| crystal | symmetry | case | measured | method | remark | result |
|---|---|---|---|---|---|---|
| perovskite potassium magnesium trifluoride | Pm-3m | at a temperature of 300 K | - | r2SCAN meta-GGA | - | median mean free path of heat-carrying phonons 5.7 nm; median v_g of heat-carrying phonons 3.2 km s⁻¹; median lifetime of heat-carrying phonons 2.2 ps |
| Tl3RuO7 | Pbam | - | - | r2SCAN meta-GGA | - | nearest-neighbour Ru–O distance 1.83 Å; nearest-neighbour Tl–O distance 2.22 Å |
| Y2SnI2 | R-3m | - | - | r2SCAN+rVV10 | - | E(VB) − E(VB−1) 0.00 eV |
| CsNdMgTe3 | Cmcm | - | - | r2SCAN+rVV10 shifted to the HSE06 gap | 4f levels left out | theoretical energy difference ΔE (absorption onset minus band gap) 0.14 eV; photon energy hν at the 10 per micron onset of direct absorption 2.82 eV; α at 589 nm (direct transitions only) 0.00 per μm; limiting efficiency of a 0.5-micrometre-thick solar cell based on the direct absorption spectrum 13.1 % |
| ZrAuGaSn | Pmmm | neutral Ga-on-Au antisite, 32-atom cell | - | optPBE-vdW | - | electronic density of states near the Fermi level (within about 0.4 eV) 0.439 states/eV per atom |
| AgAuCuVTe4 | P222 | - | - | HSE06 hybrid DFT | - | formation enthalpy -0.29 eV per atom |
| C12H12Cl4N2O4 | C2/c | - | - | r2SCAN+rVV10 | - | EFG V_zz (N) -10.4 ×10²¹ V/m²; (V_xx − V_yy)/V_zz at the N site 0.05; N quadrupolar coupling constant C_Q (absolute value) 5.15 MHz; max. NQR freq. (N) 3.93 MHz |
| C7H8AgN5O3 | P-1 | - | volume 10.00 Å³/atom (298 K, diffraction) | r2SCAN+rVV10 | - | cell volume per atom 9.3 Å^3/atom |
| θ-aluminum oxide | - | (Hf_Al + Ga_Al) complex | - | r2SCAN meta-GGA | - | (+/-) defect level above the top of the valence band 4.49 eV |
| LiCrAs2O7 | C2 | - | - | r2SCAN+U | has imaginary modes; without LO-TO splitting | maximum zone-center phonon frequency (no LO-TO splitting) 940 cm⁻¹ |
| BCN:H glass (19 at.% B, 61 at.% C, 8 at.% N and 12 at.% H, 2.647 g/cm3) | - | - | - | r2SCAN+rVV10 | a learned potential made the glass; the glass is under strong stress | Cahill-Pohl lower limit to the thermal conductivity at 300 K 1.9 W/(m·K); high-T Cahill-Watson-Pohl minimum thermal conductivity 4.5 W/(m·K); speed of sound (longitudinal) 13.3 km s⁻¹; transverse sound velocity 7.59 km s⁻¹ |
| Zr2WO4(PO4)2 | Pbcn | - | - | r2SCAN meta-GGA | - | stiffness coefficient c11 84.6 GPa; stiffness coefficient c12 30.4 GPa; stiffness coefficient c13 32.6 GPa; stiffness coefficient c22 139 GPa; stiffness coefficient c23 73.9 GPa; stiffness coefficient c33 150 GPa |
| beta-silicon nitride | P63/m | (V_N + Al_Si) complex | - | HSE06 hybrid DFT | - | association energy for p-type limit, E_F = E_v (energy released on pairing) 1.65 eV; association energy for E_F = E_v + E_g/2 (energy released on pairing) 1.41 eV; association energy for n-type limit, E_F = E_c (energy released on pairing) -1.28 eV; association energy for neutral defects (energy released on pairing) 3.70 eV |
| Na2FeH4 | I4/mmm | - | - | optB86b-vdW | - | cell volume per atom 9.5 Å^3/atom |
| cubic SrTaO3 | - | - | - | r2SCAN+rVV10 | - | magnetization M 0.00 μB/atom |
| Ba3(AsO4)2 (barium orthoarsenate) | R-3m | - | - | r2SCAN meta-GGA | - | elastic compliance sum S11 + S12 at 0 K 7.51 1/TPa; elastic compliance constant s13 at T = 0 K -2.43 1/TPa; elastic compliance constant s33 at T = 0 K 8.09 1/TPa |